First-principles data

Compound	Symmetry	Case	Functional	Remark	Result	measured
gallium chromium tantalum oxide (GaCrTaO6)	P42nm	-	r2SCAN+U	-	Ga 4s electron count per atom (filled states) 0.5; VBM-referenced center of mass of the occupied Ga 4s partial DOS -6.49 eV; Ga 4p electron count per atom (filled states) 0.7; VBM-referenced center of mass of the occupied Ga 4p partial DOS -4.59 eV; Cr 3d electron count per atom (filled states) 3.9; VBM-referenced center of mass of the occupied Cr 3d partial DOS -3.14 eV	-
calcium peroxide	C2/c	-	r²SCAN	-	lattice parameter a 7.086 angstrom; b-axis lattice constant 3.557 angstrom; unit-cell parameter c 6.690 angstrom; β angle of the conventional unit cell 118.9 °	-
Ir3Si(001)/YGe(001) junction	-	-	r2SCAN+rVV10	-	ideal work of separation 3.88 J/m^2; minimum interfacial distance 2.39 angstrom; contact potential Vc 2.02 eV	-
calcite-type iron borate	-	-	r2SCAN+U shifted to the HSE06 gap	-	no(589 nm) 2.15; n (E ∥ c, λ = 589 nm) 2.08	refractive index 2.101 (single crystal, at 1150 nm, in the basal plane, spectroscopic ellipsometry), refractive index 2.022 (single crystal, at 1150 nm, along c, spectroscopic ellipsometry)
intermetallic La3Cu11	Immm	-	r2SCAN+rVV10	-	elongation ratio of the Wulff shape 1.07; equilibrium crystal shape (ECS) flatness 1.002; fractional area of the dominant set of symmetry-equivalent faces on the Wulff polyhedron 40 %; weighted surface energy of the Wulff shape 1.37 J/m^2; formation energy at a particle size of 5 nm 0.057 eV atom⁻¹; Wulff crystal sphericity 0.96	-
Ba2AlMoO6	I4/mmm	-	r2SCAN+U	-	Ba 5p electron count per atom (filled states) 5.9; VBM-referenced center of mass of the occupied Ba 5p partial DOS -11.34 eV; Al 3p electron count per atom (filled states) 0.7; VBM-referenced center of mass of the occupied Al 3p partial DOS -5.37 eV; Mo 4d electron count per atom (filled states) 3.6; VBM-referenced center of mass of the occupied Mo 4d partial DOS -4.83 eV	-
scandium chromium carbide (Sc2CrC2)	C2/m	-	r²SCAN	-	Bader partial charge averaged over Sc sites 1.65 e; Bader partial charge averaged over Cr sites 0.56 e; Bader partial charge averaged over C sites -1.93 e	-
C13H10AgF3N4O3S	P-1	-	r2SCAN+rVV10	-	electron effective mass for density of states calculations 4.1 mₑ; effective density of states in the conduction band at 300 K 2.1e+20 cm⁻³; ΔE to next CB 0.10 eV; hole DOS mass mdh 16 mₑ; Nv at 300 K 1.6e+21 cm⁻³; E(VB) − E(VB−1) 0.35 eV	-
SrPbSiO4	P212121	-	r²SCAN	signs depend on the cell's orientation	EO coefficient r63 2.30 pm/V; EO coefficient r41 1.63 pm/V; EO coefficient r52 0.06 pm/V	-
Li3TeSe3Cl	R3m	-	r2SCAN+rVV10 shifted to the HSE06 gap	-	long-wavelength refractive index 2.19; clamped-ion dielectric permittivity ε(∞) 4.80; RI at 589 nm 2.35; zero-frequency electronic birefringence Δn(0) 0.302; optical anisotropy Δn (589 nm) 0.414; constringence 8.1	-
strontium plutonium oxide (Sr6PuO8)	Fm-3m	-	r2SCAN+U	-	Sr-site Vzz 5.33 ×10²¹ V/m²; strontium electric field gradient (EFG) asymmetry parameter 0.64; Sr quadrupolar coupling constant CQ (absolute value) 39.3 MHz; highest ν_NQR(Sr) 6.33 MHz	-
barium hafnium oxide (Ba3HfO5)	Amm2	H interstitial	r2SCAN, against HSE06's band edges	-	formation energy of H_i⁺ at the VBM relative to H2 gas -1.87 eV	-
barium yttrium gold telluride (BaYAuTe3)	Cmcm	-	r2SCAN+rVV10	-	Ba-site Vzz -1.84 ×10²¹ V/m²; barium electric field gradient (EFG) asymmetry parameter 0.21; Ba quadrupolar coupling constant CQ (absolute value) 10.5 MHz; highest ν_NQR(Ba) 5.29 MHz; Y-site Vzz -2.18 ×10²¹ V/m²; yttrium electric field gradient (EFG) asymmetry parameter 0.99	-
Cu3AsS4	Pmn21	-	r2SCAN+SOC	The undoped crystal's own electrons and holes change the coefficient by 10 μV/K or more up to 10¹⁸ per cm³ at 300 K, up to 10²⁰ at 600 K and up to 10²⁰ at 900 K, and the second set's often at heavier doping and lower temperature too. Those values, of which some even have their sign reversed, hang on the gap, and on giving electrons and holes the same relaxation time. r2SCAN usually makes a gap too narrow. HSE06 gives these bands a gap of 0.94 eV	relaxation-time-normalized electrical conductivity of the undoped crystal parallel to the c axis at 300 K 0.043 ×10¹⁸ per Ω m s; relaxation-time-normalized electrical conductivity of the undoped crystal parallel to the c axis at 600 K 0.59 ×10¹⁸ per Ω m s; relaxation-time-normalized electrical conductivity of the undoped crystal parallel to the c axis at 900 K 2.3 ×10¹⁸ per Ω m s	-
La(111) on KBr(001) (rock salt structure)	-	-	r2SCAN+rVV10 with HSE06 band edges	-	n-type Schottky barrier 1.04 eV	-
tantalum molybdenum selenide (Ta4MoSe10)	Cm	-	HSE06	-	largest absolute integrated magnetization in any Ta atomic sphere 0.46 μB	-
magnesium iridium fluoride (MgIrF6)	R-3	-	r²SCAN	-	crystal density 5.507 g cm⁻³; ⟨dNN⟩ 1.947 angstrom; unit-cell parameter c 13.67 angstrom; ⟨d⟩ from the Mg site to its 6 NNs 1.983 angstrom	-
IrSbTe	P213	-	r²SCAN	signs depend on the cell's orientation	piezoelectric strain tensor component d14 1.8 pC/N	-
cesium tetraazidopalladate(II)	P21/c	vacant N site, Wyck. 4e, frac. coords [0.16, 0.68, 0.63]	DD-RSH-CAM	-	(+1/0) charge transition level above the VBM 2.61 eV; (+1/0) charge transition level below the CBM 2.47 eV; (0/-1) charge transition level above the VBM 4.73 eV; (0/-1) charge transition level below the CBM 0.35 eV	-
PbZn4Te2Se3	Cm	on the lattice of PbCd4Te2Se3	HSEsol+SOC	-	calculated band-gap energy 1.7 eV	-
InGeTe	R-3m	Pb substituting for In, 1 in 8	rVV10	-	substitutional energy 0.8 eV	-
intermetallic CaNbAl11	C2/m	-	r²SCAN	-	C46 4.2 GPa	-
calcium nickel protactinium oxide (Ca2NiPaO6)	C2/m	-	r2SCAN+U	-	conduction-band effective mass along b 1.8 mₑ; effective electron mass at 8° to the ab-plane normal 48 mₑ	-
zinc-blende GeSi	-	Cu replacing Ge	r2SCAN with HSE06 band edges	further charges may be stable	no. of unpaired e⁻ (charge -1) 0.00; no. of unpaired e⁻ (charge -2) 1	-